First-principles data

r²SCAN gives SrNiPN (P4/nmm) a Bader partial charge averaged over Sr sites of 1.48 e, a Bader partial charge averaged over Ni sites of 0.05 e, a Bader partial charge averaged over P sites of 0.47 e and a Bader partial charge averaged over N sites of -2.00 e.
rVV10 gives C10H6S2 (#2) (at 4 GPa) a volume of 9.5 A^3/atom. Measurements on C10H6S2 (P-1) at ambient pressure find a volume of 11.80 Å³/atom (298 K, diffraction).
r2SCAN with HSE06 band edges gives β-Ga2O3(001) with a TiCo2Ga overlayer (remark: this method failed its lab check) an electron Schottky barrier of 0.77 eV and a hole Schottky barrier of 3.42 eV.
r2SCAN+rVV10 predicts that Rb2Cu2PuTe4 (#12) has a net magnetization of 0.49 Bohr magnetons per atom.
r²SCAN predicts that NaS2 (#122) has a static k value of 8.2.
r²SCAN predicts that TaNi5Zn2 (I4/mmm) has a modulus of elasticity in shear of 93.8 GPa, a tensile modulus of 243 GPa, a Poisson coefficient of 0.30, a density ρ of 10.7 g/cm^3, a bulk modulus (K) of 200 GPa and a universal anisotropy index (5G_V/GR + KV/KR − 6) of 0.84.
r²SCAN gives BP(001) with a W overlayer an interface energy of 1.46 J/m2.
r²SCAN predicts that NaNdO2 (#141) has a strongest IR peak position of 275 1/cm, an intensity of the strongest infrared line of 1156 km/mol, a summed IR intensity ΣI_IR of 2931 km/mol and a highest longitudinal-optic (LO) polar mode frequency of 570 1/cm.